## TiCo3Si2 (P6/mmm)
GGA-PBE results
average volume per atom: 12 Å^3/atom

## LaMgAg2 (R-3m)
r²SCAN results
average volume per atom: 24 Å^3/atom

## LiMn2AsS (P4/nmm)
r²SCAN results
average volume per atom: 19 Å^3/atom

## Al1 Rb1 Te2 (I-4m2)
r2SCAN+rVV10 results
average volume per atom: 34 Å^3/atom

## Ba2 I1 Ir2 (R-3m)
GGA-PBE results
average volume per atom: 33 Å^3/atom

## Ir5In12 (P4/mmm)
r²SCAN results
average volume per atom: 22 Å^3/atom

## Be1 Se2 Zn1 (R3m), biaxial ε∥ = +0.5%, (0001) plane
PET-MAD-S 1.6 (machine-learned potential) results
average volume per atom: 20 Å^3/atom

## Ba4 Cl5 F3 (P-43m)
PET-OMAD-S (machine-learned potential) results
average volume per atom: 28 Å^3/atom

## C1 N1 Nb4 Ru2 (P-3m1)
RPBE results
average volume per atom: 14 Å^3/atom

## Co1 Ni1 Sb1 Sn1 (P3m1)
r²SCAN results
average volume per atom: 17 Å^3/atom

## willemite-II Si3N4
GGA-PBEsol results
average volume per atom: 10 Å^3/atom
expt.: Si3N4 (P63/m): volume 10.42 Å³/atom (diffraction)

## Ge1 Si3 (P-4m2)
LAK results
average volume per atom: 21 Å^3/atom